DFT results

When ordered Si0.5Sn0.5 (P-6m2, hexagonal) ((0001) plane strained biaxially by +1.6%) is calculated with r2SCAN (remark: doubtful: the gap is so narrow that the bands may be crossed or inverted), the theoretical Eg (direct) is 0.179 eV.
When C1 F2 O1 S1 (P21/c, monoclinic) is calculated with HSE06+D3(BJ), the theoretical Eg (direct) is 4.945 eV.
We ran HSE06 on Mg2SSe (P3m1) and found that its theoretical Eg (direct) is 3.883 eV.
We ran HLE16 on ordered AlP0.4As0.2Sb0.4 (R3m, rhombohedral) and found that its theoretical Eg (direct) is 0.994 eV.
When Al2 O5 Zr1 (Cmcm, orthorhombic) is calculated with evGW0@r2SCAN, the theoretical Eg (direct) is 7.469 eV.
We ran HSE06 on CdZnHfSe4 (I-4) and found that its theoretical Eg (direct) is 2.973 eV and its hole eff. mass (directional harmonic avg.) is 1.108 mₑ.
We ran r2SCAN on Ca1 Rb2 S4 Zn2 (C2/m, monoclinic) and found that its theoretical Eg (direct) is 2.937 eV.
We ran r2SCAN on ordered Hg0.4Zn0.6Se0.8Te0.2 (R3m, rhombohedral) ((0001) plane strained biaxially by -1%) (remark: doubtful: the gap is so narrow that the bands may be crossed or inverted) and found that its theoretical Eg (direct) is 0.135 eV.
We ran HSE06 on La1 O6 Sb1 Ti1 (P312, trigonal) and found that its theoretical Eg (direct) is 4.797 eV.
We ran HISS on the As1 Au1 Sr1 (11-20) surface (P63/mmc, hexagonal) (6.7 Å slab) and found that its theoretical Eg (direct) is 0.453 eV.
We ran HSE06+D3(BJ) on Bi1 Ge1 Se1 Te2 (C2, monoclinic) ((001) plane strained biaxially by -1%) and found that its theoretical Eg (direct) is 0.512 eV, its strain-induced change in total energy is 1.497 meV per atom and its mean biaxial stress (tension positive) is -0.808 GPa.
We ran HISS on C18H12N6NiS4 (P-1, triclinic) (external pressure of 3 GPa) and found that its theoretical Eg (direct) is 2.281 eV.
We ran HSE06 on Cs3 F4 Tl1 (R3m, rhombohedral) and found that its theoretical Eg (direct) is 5.827 eV and its hole eff. mass (directional harmonic avg.) is 1.209 mₑ.
When ordered Na0.5Li0.5CsS (C2/m, monoclinic) is calculated with PBEsol, the theoretical Eg (direct) is 2.025 eV.
We ran PBEsol on ordered RbCl0.25Br0.75 (Pm-3m, cubic) and found that its theoretical Eg (direct) is 4.353 eV.
We ran evGW0@r2SCAN on Al2 B1 Ga3 N6 (P3m1, trigonal) and found that its theoretical Eg (direct) is 4.342 eV.
We ran ωB97X on silver aluminum sulfide (P-4m2, tetragonal) and found that its theoretical Eg (direct) is 7.562 eV. In experiments on AgAlS2 (I-42d), the band gap is 3.13 eV (single crystal, room-temperature gap).
When ordered Mg0.25Hg0.5Zn0.25S (R3m, rhombohedral) is calculated with SCAN0, the theoretical Eg (direct) is 2.440 eV.
We ran r2SCAN+D3(BJ) on ordered YInSe2.5S0.5 (Cm, monoclinic) and found that its theoretical Eg (direct) is 0.813 eV.
When β-vanadium pentoxide is calculated with LDA, the theoretical Eg (direct) is 1.688 eV. In experiments on V2O5 (Pmmn), the smallest direct gap is 2.3 eV (powder, diffuse reflectance).
When a 2D slab of Al1 Ga1 S3 (Cmc21, orthorhombic) (1 ML) is calculated with HSE06+D3, the theoretical Eg (direct) is 4.081 eV and the hole eff. mass (directional harmonic avg.) is 0.547 mₑ.
When COSe (R3m) is calculated with LDA+SOC, the theoretical Eg (direct) is 3.583 eV.
We ran M06 on Hf2 N3 Na1 (P-3m1, trigonal) and found that its theoretical Eg (direct) is 4.562 eV.
We ran r2SCAN on Y2ZnSnO6 (C2/m) (at 7.5 GPa) and found that its theoretical Eg (direct) is 3.567 eV.